compound  symmetry  system  theory  atomic volume [Å³ per atom]  lab value
ordered Ba0.75Sr0.25O  Pm-3m, cubic  -  PBEsol  19.8  -
metallic silver (Ag)  -  under biaxial strain of +0.75% in the (001) plane  EAM (force field)  17.2  unstrained Ag (Fm-3m): volume = 17.05 Å³/atom (293 K, diffraction)
PdCaBN  P4/nmm, tetragonal  -  r²SCAN  13.5  -
BeOs2  I4/mcm, tetragonal  -  PBEsol  11.7  -
Sr2InTaO6  Fm-3m  -  HSE06  13.6  volume = 13.84 Å³/atom (diffraction)
ZnSnAl4O8  C2/m  -  PBEsol  10.6  -
cadmium(II) telluride (CdTe)  -  under biaxial strain of +1.5% in the (111) plane  PBEsol  34.5  unstrained CdTe (F-43m): volume = 34.01 Å³/atom (diffraction)
La2PoO2  I4/mmm, tetragonal  -  r²SCAN  23.1  -
tin(IV) oxide (SnO2)  Cc, monoclinic  -  r²SCAN  22.3  SnO2 (P42/mnm): volume = 11.92 Å³/atom (diffraction)
perovskite KMgF3  Pm-3m  -  SCAN  12.4  volume = 12.70 Å³/atom (diffraction)
HfCuCsTe3  Cmcm, orthorhombic  -  r2SCAN+rVV10  31.6  -
BeIr5Sc2B2  P4/mbm, tetragonal  -  r²SCAN  12.7  -
nickel monophosphide (NiP)  Pbca, orthorhombic  -  r²SCAN  12.5  volume = 12.72 Å³/atom (diffraction)
ReW3HfLu  R3m, rhombohedral  -  r²SCAN  18.3  -
CoFe3N  Pm-3m, cubic  -  r²SCAN  10.7  -
B2AsSb  P-4m2, tetragonal  -  PBEsol  15.7  -